First-principles data

r2SCAN+rVV10 run on Nb2WTe6 (#12) finished: bulk modulus = 38 GPa
r2SCAN+U run on Fe6GaTi5O18 (#1) finished: bulk modulus = 189 GPa
SevenNet-l3i5 (machine-learned potential) run on CrPb3SeTe3 (#160) finished: bulk modulus = 40 GPa
PET-OMat-S (machine-learned potential) run on Sr4N2ClI (R-3m) finished: bulk modulus = 43 GPa
r2SCAN+rVV10 run on NiPSe3 (#12) finished: bulk modulus = 36 GPa
DFT (r2SCAN) run on V3Cr2Ru (P4/mmm) finished: bulk modulus = 172 GPa
DFT (r2SCAN) run on In6Se7 (#11) finished: bulk modulus = 38 GPa
r2SCAN+rVV10 run on WTe2 (#166) finished: bulk modulus = 39 GPa
DFT (r2SCAN) run on SrMgAu4Al2 (#166) finished: bulk modulus = 78 GPa
DFT (r2SCAN) run on NbWB2 (#38) finished: bulk modulus = 315 GPa
r2SCAN+rVV10 run on In3PTe3 (#160) finished: bulk modulus = 35 GPa
optB86b-vdW run on stibnite (Sb2S3) finished: bulk modulus = 31 GPa [experiment: bulk modulus 26.9 GPa (pressure-volume equation of state)]
r2SCAN+rVV10 run on La4Se3S (Cmmm) finished: bulk modulus = 78 GPa
DFT (r2SCAN) run on Sr2La2MgRu3O12 (#1) finished: bulk modulus = 170 GPa
DFT (r2SCAN) run on Sc4Pd3In (#166) finished: bulk modulus = 107 GPa
DFT (r2SCAN) run on CrW2TeO12 (#1) finished: bulk modulus = 65 GPa
MACE-MPA-0 (machine-learned potential) run on In2Ga3P3Te2Se (Pmm2) finished: bulk modulus = 47 GPa
DFT (PBEsol) run on Li2SiSeS2 (#9) finished: bulk modulus = 35 GPa
DFT (r2SCAN) run on Rh4IrAl5 (P4/mmm) finished: bulk modulus = 223 GPa
EAM (force field) run on Ni3Al (#139) finished: bulk modulus = 113 GPa [experiment: Ni3Al (Pm-3m): bulk modulus 179 GPa (from single-crystal elastic moduli)]
DFT (r2SCAN) run on SrCuVO4(OH) (#19) finished: bulk modulus = 74 GPa
DFT (r2SCAN) run on Hf10NiSnSb4 (I422) finished: bulk modulus = 130 GPa
SevenNet-0 (machine-learned potential) run on ordered Hf0.4Zr0.6N (#139) finished: bulk modulus = 271 GPa
PET-OMat-S (machine-learned potential) run on In6Al2Sb3As5 (R3m) finished: bulk modulus = 46 GPa